ε-ZrH<sub>2</sub> [I4/mmm, tetragonal]
functional: PBEsol
volume: 8.9 Å³/atom
experiment: volume 9.25 Å³/atom (diffraction)